First-principles data

DFT (LDA) predicts that Ag₂CdGeTe₂Se₂ (C2) (+1.5% (100) biaxial strain, out-of-plane dimension fixed) (remark: doubtful: the gap is so narrow that the bands may be crossed or inverted) has a calculated smallest direct gap of 0.021 eV. Experiment gives AlN (F-43m) a smallest direct gap of 5.93 eV (film, spectroscopic ellipsometry). DFT-HSE06 predicts that AlN (Fm-3m) (-3.6% biaxial strain in the (001) plane, other dimensions held) has a calculated smallest direct gap of 8.259 eV. Experimentally, CuBS2 (I-42d) has a band gap of 3.61 eV (powder, UV-Vis diffuse reflectance). evGW0@r2SCAN gives chalcopyrite CuBS₂ a calculated smallest direct gap of 2.503 eV. B3LYP predicts that AgBi₃O₆ (P2/m) has a calculated smallest direct gap of 2.011 eV.